First-principles data

1. BaTm2CuO5 (space group Pnma): r2SCAN0 lattice parameter along the a axis 11.959 angstrom, b lattice parameter 5.570 angstrom, c lattice constant 7.004 angstrom; vs measured: a = 12.095, b = 5.6, c = 7.06 Å (diffraction, on the paper's own axes)